DFT results

zircon-type LuPO4, at 3 GPa
functional: DFT-PBEsol
lowest zone-center optical phonon frequency (negative if imaginary): 100.3 cm-1
coefficient of linear expansion at room temperature averaged over the three principal axes: 3.716 ppm/K
linear thermal expansion coefficient perpendicular to the c axis at room temperature: 2.980 ppm/K
linear thermal expansion coefficient parallel to the c axis at room temperature: 5.189 ppm/K
Grüneisen constant γ at room temperature: 0.774
Cp at room temperature: 100.20 J/(mol K)
experiment: LuPO4 (I41/amd) at ambient pressure: linear thermal expansion coefficient = 6 10⁻⁶/K (in the basal plane, 298 to 1273 K, high-temperature powder XRD), linear thermal expansion coefficient = 7.2 10⁻⁶/K (along c, 298 to 1273 K, high-temperature powder XRD), heat capacity = 99.72 J/(mol K) (298.15 K, fit to adiabatic and drop calorimetry); LuPO4 (zircon, I41/amd) at ambient pressure: linear thermal expansion coefficient = 6.44 10⁻⁶/K (298 to 1273 K, average over axes, high-temperature XRD)

antifluorite Ir2P
functional: DFT-PBEsol
lowest zone-center optical phonon frequency (negative if imaginary): 184.7 cm-1
coefficient of linear expansion at room temperature averaged over the three principal axes: 7.128 ppm/K
Grüneisen constant γ at room temperature: 2.449
Cp at room temperature: 69.36 J/(mol K)
entropy (298.15 K): 90.81 J/(mol K)